Calculated properties

At the r2SCAN+rVV10 level, Tb4Mn3GeO14 in R-3m (remark: 4f moments left out; the magnetic order is undecided) shows a maximum local magnetic moment of 2.58 μ_B, a magnetisation μ_0M of 0.43 T and a magnetic energy difference ΔE = E_other − E_FM (lowest-energy other order) of -2 meV per magnetic atom.

At the TASK level, ordered W₀.₇₅Mo₀.₂₅S₁.₅Te₀.₅ in #156 shows a calculated energy separation between the highest filled and lowest empty states of 0.000 eV.

According to r2SCAN+U, a neutral Pd vacancy in delafossite CoPdO2 in R-3m (Pd-rich) has a formation energy before relaxation of 1.76 eV and a change in total magnetization of 0.0 μ_B.

At the r2SCAN shifted to the HSE06 gap level, GaRhTaO₆ (gallium rhodium tantalum oxide) in #102 shows a calculated excess of the optical onset over the energy gap of 0.18 eV, an energy at which direct absorption first reaches 10 per micrometre of 1.79 eV, a direct absorption coefficient at 589 nm of 15 per μm and an ideal solar cell efficiency for a 0.5 μm thick absorber with direct absorption only of 24.3 %.

According to r2SCAN, the Y-Sc-Zn compound Y₃ScZn₈ in #160 has a formation energy of -0.38 eV/atom.

At the r2SCAN level, the Ti-Cu-Ga compound Ti₆CuGa₂ in #189 shows a log-log slope of magnetic moment versus volume of 3.77 and a bulk modulus (K) of 124 GPa.

At the r2SCAN level, the Hf-Pd-Ni-Ga compound HfPdNiGa in #216 shows a formation energy of -0.61 eV/atom.

At the MACE-MPA-0 (machine-learned potential) level, BaAl2O4 in P6322 (+3% uniaxial strain along [0001]) shows a volume of 15.8 Å3/atom. In experiments on unstrained BaAl2O4 (P6322), the volume is 14.88 Å³/atom (diffraction).

According to r2SCAN+rVV10, KLiHfTe₃ (potassium lithium hafnium telluride) in #11 has a Li quadrupolar coupling constant C_Q (absolute value) of 0.021 MHz, a max. NQR freq. (Li) of 0.010 MHz, a main component V_zz of the EFG tensor at Hf of -8.24 ×10²¹ V/m², a η_Q(Hf) of 0.07, a Hf quadrupolar coupling constant C_Q (absolute value) of 672 MHz and a max. NQR freq. (Hf) of 144 MHz.

At the r2SCAN level, RbVS3 in Cmc21 shows a r2SCAN gap without SOC of 0.78 eV.

According to r2SCAN+rVV10, SrMgSb2 in Pnma has a main component V_zz of the EFG tensor at Sr of -0.72 ×10²¹ V/m², a η_Q(Sr) of 0.79, a Sr quadrupolar coupling constant C_Q (absolute value) of 5.30 MHz, a max. NQR freq. (Sr) of 0.836 MHz and a main component V_zz of the EFG tensor at Mg of -0.06 ×10²¹ V/m².

According to HSE06 + SOC, p-type transport in BCBF in #8 has a largest ratio of power factor to scattering time at 300 K of 6.6 ×10¹⁰ W/(m K² s), a largest ratio of power factor to scattering time at 600 K of 6.2 ×10¹⁰ W/(m K² s) and a largest ratio of power factor to scattering time at 900 K of 4.9 ×10¹⁰ W/(m K² s).

According to r2SCAN+U, LiW₆CCl₁₈ in #1 has an unsigned on-site spin magnetic moment (C, w/ SOC) of 0.16 μ_B.

At the r2SCAN level, the Ba-Pt-Ga compound BaPt₂Ga₄ in #71 shows a plasma frequency of 5.1 eV, a r.m.s. band velocity at the Fermi level of 0.76 ×10⁶ m/s, a density of states at the Fermi level for both spins of 0.33 per eV per atom, an electron-phonon coupling strength of 0.39, a transport electron-phonon coupling constant of 0.39 and an energy below which phonons contribute 50% of the transport coupling constant λ_tr of 12 meV.

At the LDA level, SrZn2Sn2 in P21/m shows an electronic DOS in a window of about ±0.2 eV centered on the Fermi energy of 0.197 states/eV per atom.

At the r2SCAN level, CaCoC (calcium cobalt carbide) in #14 shows a mass density of 4.29 g/cm3, an E_hull (compound itself excluded from the hull) of 34 meV/atom, a crystal binding energy relative to isolated atoms of 4.93 eV/atom and a N(E_F) of 0.14 per eV per atom.

According to HSE06 + SOC, YAgSi (yttrium silver silicide) in #189 has a Seebeck coefficient at zero doping and T = 300 K of -22 μV/K, a Seebeck coefficient at zero doping and T = 600 K of -21 μV/K and a Seebeck coefficient at zero doping and T = 900 K of -13 μV/K.

According to r2SCAN+rVV10, ZnInGaBr4 in P21/m has an energy above the ground-state hull of 63 meV/atom, a crystal binding energy relative to isolated atoms of 2.67 eV/atom and a mass density of 4.43 g/cm3.

At the r2SCAN level, LaInGe (lanthanum indium germanide) in #63 shows a formation energy of -0.74 eV/atom.

At the r2SCAN level, the (001) surface of AgPtGaO4 in Imma (ending in half a plane of Ga over 2 O) shows a half the trace of the surface stress tensor (tensile positive) of 0.6 N/m.

At the PET-MAD-S 1.6 (machine-learned potential) level, the Au-Cu-In compound AuCuIn₄ in #123 (under biaxial strain of +0.5% in the (110) plane) (remark: without LO-TO splitting) shows a highest optical phonon frequency at Γ of 152 1/cm.

At the r2SCAN+rVV10 with HSE06 band edges level, CeO₂ (111) (Fm-3m) grown on Rb₂S₃ (110) (Cmc2₁) shows a valence band offset E_v(film) − E_v(substrate) of -2.26 eV and a conduction band offset E_c(film) − E_c(substrate) of -1.18 eV.

At the r2SCAN level, Y2MgZn16 in R3m shows an elastic modulus c11 of 175 GPa, an elastic modulus c12 of 52.3 GPa, an elastic modulus c13 of 46.0 GPa, an elastic modulus c33 of 179 GPa, an elastic modulus c44 of 55.7 GPa and an elastic modulus c14 of -5.3 GPa.

At the r2SCAN level, the Ta-Nb-Pd compound TaNb₂Pd₈ in #12 shows a Nb quadrupolar coupling constant C_Q (absolute value) of 14.7 MHz and a max. NQR freq. (Nb) of 2.44 MHz.